Computed values

r2SCAN run on NiP2 [Pnnm] finished: interband ε2 (3 eV) = 26, interband ε2 (5 eV) = 9.8
r2SCAN+rVV10 run on MgSnN [C2/m] finished: reflectance (450 nm) = 47 %, reflectance (550 nm) = 54 %, reflectance (633 nm) = 54 %, reflectance (650 nm) = 55 %
r2SCAN+rVV10 run on NaLiCdSiSe4 [Pc] finished: shear modulus = 9 GPa, Young's modulus = 25 GPa
r2SCAN run on SrSnS3 [Pnma], (101) surface, ending in S over Sr finished: filled surface states above valence top = 0.26 eV, tensile surface stress averaged over directions = 0.7 N/m
r2SCAN run on K2Au2ZrTe4 [C222] finished: median energy of the optical transitions = 3.440 eV
r2SCAN+D3(BJ) run on C6H2F4O2 [P2_1/c], +3% (010) biaxial strain, out-of-plane dimension fixed finished: mean electron effective mass = 0.63 m_e
r2SCAN run on Zn7O6S [R3] finished: density = 5.49 g/cm³, energy above competing phases = 43 meV/atom, cohesive energy = 3.66 eV/atom
r2SCAN run on Sc2S [R-3m] finished: net magnetic moment = 0.00 μB/atom
r2SCAN run on SrPtSi2 [R-3m] finished: volume = 20.7 Å³/atom
HSE06 run on tetragonal zircon BiVO4 [I41/amd] finished: electronic permittivity = 5.02, refractive index = 2.24, birefringence = 0.297, reflectance below the gap = 0.147, electronic polarisability = 11.7 Å³ per formula unit; vs experimental value: BiVO4 (phase not stated): refractive index 2.45 (single crystal, at 670 nm, mean refractive index)
HSE06 run on hexagonal GeO2, vacancy–F complex (V_Ge–F_O) (remark: F_O–v_Ge(-3) may not be converged; F_O–v_Ge can rearrange into a lower defect) finished: net spin moment (charge -3) = 0 μB
DD-RSH-CAM with spin-orbit coupling run on B1 CaTe, using the r2SCAN-rVV10 relaxed structure finished: calculated least direct gap = 3.73 eV
PBEsol, with independent particles run on ZrTaN [P4/nmm], gap: HSE06 finished: thickness for an optical density of 3 at 193 nm = 46 nm, film's refractive index n at 193 nm = 2.16, film's extinction coefficient k at 193 nm = 2.29
HSE06 with spin–orbit coupling run on Ba3Sc2O5Se [P4/mmm], holes finished: highest power factor over relaxation time (with a coefficient of at least 100 microvolt per K, 300 K) = 4.6 ×10¹⁰ W/(m K² s)
r2SCAN run on Mg3AuAl3Si2 [P-62m] finished: quadrupole coupling size (Al) = 2.03 MHz, highest NQR line (Al) = 0.581 MHz, field gradient's asymmetry (Si) = 0.00
r2SCAN+rVV10 run on IrSi (011) on an InPO4 (010) substrate finished: shortest distance across = 1.69 Å, interface dipole = -2.61 eV
r2SCAN+rVV10 run on BaNi [P6_3/mmc] finished: unscreened plasma energy of free electrons = 2.22 eV, least unscreened plasma energy over polarisations = 1.76 eV, lowest plasmon = 6.66 eV, sunlight absorbed by an opaque piece = 52 %, daylight through a 10 nm film = 32 %, width of hyperbolic range = 0.00 eV
PET-MAD-S 1.6 (machine-learned potential) run on Pd4AuSn [C2/m] finished: volume = 16.2 Å³/atom
r2SCAN+U run on pyrophanite (MnTiO3) finished: volume = 10.9 Å³/atom; vs experimental value: volume 10.89 Å³/atom (diffraction)
r2SCAN run on Ti3Mn2RuSi3 (011) [Amm2], Mn-terminated, with Si beneath and, on the other side, TiMnSi-terminated, with Ru beneath finished: mean surface energy = 2.31 J/m², mean tensile surface stress averaged over directions = 0.9 N/m
HSE06 run on Zn2In3 (100) [P4/mbm], 7.2 Å slab finished: calculated band gap = 0.00 eV
r2SCAN+U run on CoMn2O4 [P1] finished: electron mass (along [1−1−1]) = 4.3 m_e, electron mass (at 17° from [01−1]) = 50 m_e
HSE06 run on Ca4FeN4 (011) [Ibca], N-terminated, with a half-occupied layer of N, Ca, Fe, Ca, Ca, 2 N, 2 Ca and N beneath, from the bulk band edges finished: surface ionization energy = 3.54 eV
r2SCAN+rVV10 run on C17H12BrF5N2 [P1] finished: energy above hull = 337 meV/atom, cohesive energy = 5.01 eV/atom, density = 1.82 g/cm³
PBEsol run on ordered Ba0.5Sr0.5S0.5Te0.5 [R3m] finished: elastic constant C13 = 29.47 GPa, elastic constant C33 = 63.58 GPa, elastic constant C44 = 32.58 GPa, Poisson's ratio (Hill average) = 0.257, longitudinal speed of sound in a polycrystal = 3.887 km/s, transverse speed of sound in a polycrystal = 2.224 km/s
HSE06 run on melt-quenched amorphous In40O60, substitutional Pt impurity at the In site, site-averaged (remark: this method failed its lab check; a learned potential made the glass; only 2 of 6 sites gave a value) finished: transition level above valence band (-1/-2) = 3.52 eV, transition level below conduction band (-1/-2) = -1.37 eV, transition level above valence band (-2/-3) = 2.95 eV, transition level below conduction band (-2/-3) = -0.80 eV, transition level above valence band (-1/-3) = 3.24 eV, transition level below conduction band (-1/-3) = -1.08 eV
r2SCAN+rVV10 run on InAtBr [Cm] finished: energy above hull = 36 meV/atom, density = 5.57 g/cm³, formation energy with spin-orbit coupling = -0.596 eV/atom
r2SCAN run on YFe6Sn6 [Immm] finished: electrons per atom (filled shells, Y 4d) = 2.5, band centre from the Fermi level (filled shells, Y 4d) = -2.86 eV, electrons per atom (filled shells, Fe 3d) = 6.8, band centre from the Fermi level (filled shells, Fe 3d) = -2.88 eV, electrons per atom (filled shells, Sn 5s) = 1.4, band centre from the Fermi level (filled shells, Sn 5s) = -8.08 eV
r2SCAN run on MgYIr4 [F-43m] finished: volume = 17.1 Å³/atom
r2SCAN+rVV10 run on Sr2PaN3 [C2/m] finished: formation energy = -1.56 eV/atom
HSE12s+SOC run on Zr3Si4C7 [R3m] finished: calculated smallest direct gap = 1.497 eV, hole mass (harmonic mean over directions) = 1.727 m_e
r2SCAN+rVV10 run on Tl3BiSe4 [R-3m] finished: wavelength (dip in reflectance) = 740 nm, reflectance (dip in reflectance) = 38 %